Calculated properties

With PBEsol, we obtain for blue gold (AuIn2) a formation energy per atom of -0.25 eV/atom. In the lab, it shows a formation enthalpy of -18 kcal/mol (298.15 K).
With r2SCAN+rVV10, we obtain for AcCl3 [P63/m] a mean atomic volume of 28.6 A^3/atom. Experimentally, it has a volume of 28.74 Å³/atom (diffraction).
Calculations on Sr14Al8Ge3 [R-3] with r2SCAN yield a formation energy per atom of -0.41 eV/atom.
Calculations on LiCl3·2H2O [P1] with r2SCAN+rVV10 yield a volumetric mass density of 1.65 g/cm3 and a crystal binding energy relative to isolated atoms of 3.14 eV/atom.
With PBE+D3(BJ), we obtain for AlB3N4 [P-43m] a mean atomic volume of 7.0 A^3/atom.
With r2SCAN, we obtain for Mg2Ti3N5 [I41/a] a magnetic moment of 0.00 Bohr magnetons per atom.
Calculations on SrCrTeF [P4/nmm] with r2SCAN yield a formation energy per atom of -2.12 eV/atom.
With r2SCAN with spin-orbit coupling, we obtain for Hg3In2Te5Br2 [Imm2] a Rashba parameter at the conduction band minimum (r2SCAN) of 1.14 eV Å, a fraction of the CBM spin texture along a single axis (r2SCAN) of 94 %, an overall uniaxial spin fraction at the conduction band minimum in r²SCAN of 94 % and a ΔE_valley (VBM, r2SCAN) of 0.000 meV.
With PBEsol, we obtain for TiWRe2 [Fm-3m] a ρ(300 K) for 8 nm × 8 nm wire of 28.8 μΩ cm.
Calculations on (N2H4)(Se6Br4) [P-1] with r2SCAN+D4 yield a volumetric mass density of 3.89 g/cm3 and an energy above the convex hull of competing phases of 160 meV/atom.
With r2SCAN, we obtain for UAl3C3 [P63/mmc] (remark: the magnetic order is undecided) a maximum local magnetic moment of 1.93 Bohr magnetons, a magnetization of 0.00 T, an absolute DOS spin polarization at EF of 0.0 % and a min(E_non-FM) − EFM of -1 meV per magnetic atom.
With HSE06 with charge correction, with the valence edge from PBE+U shifted to HSE06, we obtain for Ba in 10 nm of Ga24In12N36 an Et − Ev of 1.072 eV.
Calculations on Nb2FeB2 [P4/mbm] (without spin polarization) with r2SCAN yield a mean atomic volume of 11.1 A^3/atom.
With r2SCAN, we obtain for Li2BaGeS4 [I-42m] a volumetric mass density of 3.23 g/cm3, an energy above the convex hull of competing phases of -23 meV/atom and a crystal binding energy relative to isolated atoms of 4.07 eV/atom. Experiment gives it a density of 3.303 g/cm³ (tetragonal, calculated from X-ray cell).
With r2SCAN+D4, we obtain for CuKrI [P4/nmm] a mean atomic volume of 33.6 A^3/atom.
With PET-OMat-S (machine-learned potential), we obtain for D022 NbGa3 (under biaxial strain of +0.75% in the (001) plane) a mean atomic volume of 16.3 A^3/atom. Experiment gives unstrained NbGa3 (I4/mmm) a volume of 15.69 Å³/atom (diffraction).
With PBE, we obtain for HoAl [Pbcm] a shear modulus G of 42.4 GPa and an elastic modulus of 105 GPa.
Calculations on SiIBr [Pnma] with r2SCAN+D4 yield a theoretical Eg of 1.48 eV.
Calculations on CuGaS2 [R-3m] with MACE-MPA-0 (machine-learned potential) yield a formation energy per atom of -0.39 eV/atom.
Calculations on CrTiCl3F3 [C2/c] with r2SCAN+U yield a theoretical Eg (direct) of 0.81 eV.
Calculations on NbReNi2B2 [Pmn21] with PBE yield a mean atomic volume of 10.6 A^3/atom.
With PBEsol, we obtain for Ni3Si [Pm-3m] (uniaxial strain ε = -0.8% along [111]) a lowest Γ-point phonon frequency excluding acoustic modes (imaginary reported as negative) of 208.8 cm⁻¹.
With HSE06, we obtain for Cs2HfW3O12 [R-3m] a theoretical Eg of 3.98 eV. In the lab, CsHf0.5W1.5O6 (alloy, Fd-3m) shows a band gap of 3.5 eV (diffuse reflectance).
With r2SCAN, we obtain for GaP2H3 [Cc] a formation energy per atom of -0.12 eV/atom.
Calculations on rocksalt ZrC [Fm-3m] with MACE-MPA-0 (machine-learned potential) (remark: without LO-TO splitting) yield a highest optical phonon frequency at Γ of 359 cm⁻¹. Experimentally, it has a zone-centre TO phonon of 13 THz, or 434 cm⁻¹ (zone-centre optical mode, TO and LO not distinguished).
With SevenNet-0 (machine-learned potential), we obtain for magnesium substituting for antimony (3-fold site) in Sb2SSeI2 [Pmn21] (sublattice concentration 1/8) (remark: doubtful: it includes the strain energy of another functional's geometry) an energy of substitution of -1.49 eV.
With HSE06, we obtain for CsRbNa2(O2)2 [P-3m1] a theoretical Eg of 3.23 eV.
With BLYP, we obtain for LaOs2Si2 (100) [I4/mmm] (8.4 Å thick) a theoretical Eg of 0.00 eV.
With PBE, we obtain for BaSi2O2N2 [Cmc21] a volumetric mass density of 4.41 g/cm3, an energy above the convex hull of competing phases of -3 meV/atom and a crystal binding energy relative to isolated atoms of 6.00 eV/atom.
With r2SCAN, for the best-conducting or the mean polarisation, we obtain for Mg4HfAl3B4 [P-6m2] an energy ħω_pl of the lowest plasma resonance (highest-conductivity or mean polarisation) of 7.29 eV.
With r2SCAN+U, we obtain for MnTaO3F [C2/m] a magnetic moment of 0.42 Bohr magnetons per atom.
With r2SCAN+rVV10, we obtain for Bi2In2Te2Se3 [R-3m] a mean atomic volume of 31.7 A^3/atom.